| Compound | Space group | Case | Functional | Remark | Result | experimental value |
|---|---|---|---|---|---|---|
| Sc3NTe3 | P2_1/c, No. 14 | - | DFT-r2SCAN | - | formation energy relative to the convex hull 80 meV per atom; cohesion energy 4.96 eV/atom; theoretical density 5.19 g/cm^3; DFT+SOC formation energy -1.567 eV/atom | - |
| LaAsTe (100)/Bi2GeO5 (110) interface | - | - | r2SCAN+rVV10 | - | work of separation 1.23 J/m^2; minimum distance across the interface d_min 2.38 Å; dipole potential step across the interface -0.39 eV | - |
| MnPt4Fe5 | Pmmm, No. 47 | - | MACE-MPA-0 (machine-learned potential) | without LO-TO splitting | top zone-centre optical mode 208 1/cm | - |
| chalcopyrite magnesium silicon arsenide | - | ε_biax = -0.8% in the (100) plane | PET-OMAD-S+D3(BJ) (machine-learned potential) | - | mean phonon thermal conductivity κph at a temperature of 300 K 5.493 W/(m·K); lattice thermal conductivity κ⊥ (normal to c) at 300 K 5.647 W/(m·K); c-axis lattice thermal conductivity at 300 K 5.184 W/(m·K); lattice thermal conductivity (κxx + κyy + κzz)/3 at 300 K with one isotope per element 5.533 W/(m·K) | - |
| SrMn(SeO4)2 | R-3 | - | r2SCAN+U | - | magnitude of CQ(Mn) 8.39 MHz; highest nuclear quadrupole resonance frequency of manganese 2.52 MHz; Vzz at the Se nucleus -1.20 ×10²¹ V/m²; quadrupole asymmetry parameter for selenium 0.00 | - |
| C14H20Co3N22O10 | P-1 | - | r2SCAN+rVV10 shifted to the HSE06 gap | - | absorption threshold for vertical transitions at α = 1 μm⁻¹ 4.14 eV; computed E_onset − Eg 0.37 eV; absorption threshold for vertical transitions at α = 10 μm⁻¹ 5.06 eV; direct absorption coefficient at 589 nm 0.00 per μm; ideal solar cell efficiency for a 0.5 μm thick absorber with direct absorption only 0.0 % | - |
| MoMgRbF6 | Imma, No. 74 | - | DFT-HSE06 | - | computed minimum direct band gap 4.10 eV | - |
| Pt13Ni2La3 | P6/mmm, No. 191 | - | DFT-r2SCAN | - | total DOS at the Fermi energy calculated with SOC 0.69 per eV per atom; binding energy per atom relative to free atoms (SOC included) 5.64 eV/atom | - |
| BaNb2O6 | P4/mmm | - | DFT-PBEsol | - | computed bandgap 1.56 eV | BaNb2O6 (C2221): band gap = 3.77 eV (powder, diffuse reflectance) |
| Bi4V2O11 | P21/c | - | r2SCAN+U | not an altermagnet | maximum spin polarization of the current over all directions 0.00 %; maximum altermagnetic splitting ΔE_max 0.00 eV; average AM spin splitting 0.000 eV | - |
| C8H7ClFNO | Cc | - | r2SCAN+rVV10 | - | effective electron mass at 7° to the c direction 2.5 m_0; effective mass of electrons along the crystallographic b axis 5.5 m_0; conduction-band effective mass 7° off the bc-plane normal 17 m_0 | - |
| ThNa2Cs2O4 | C2/m, No. 12 | - | r2SCAN shifted to the HSE06 gap | - | absorption threshold for vertical transitions at α = 1 μm⁻¹ 4.06 eV; computed E_onset − Eg 0.44 eV; absorption threshold for vertical transitions at α = 10 μm⁻¹ 4.84 eV; direct absorption coefficient at 589 nm 0.00 per μm; ideal solar cell efficiency for a 0.5 μm thick absorber with direct absorption only 0.2 % | - |
| Sn2ZrS4Se2 | C2/m, No. 12 | - | r2SCAN+D3(BJ) | - | heat of formation -0.88 eV/atom | - |
| CsYSnCl6 | P312 | - | r2SCAN+rVV10 | - | heat of formation -2.12 eV/atom | - |
| pseudo-hollandite Cr5TlS8 | - | - | DFT-r2SCAN | - | magnetization M 0.00 Bohr magnetons per atom | - |
| HfSiAs | P4/nmm, No. 129 | - | DFT-r2SCAN | - | G-modulus 86.5 GPa; Young's modulus (Y) 213 GPa; lateral contraction ratio ν 0.23; theoretical density 8.82 g/cm^3; K 131 GPa; universal anisotropy factor AU 0.37 | - |